Terbium (Tb)
Ionization energy: 5.86 eV

Dysprosium (Dy)
Ionization energy: 5.94 eV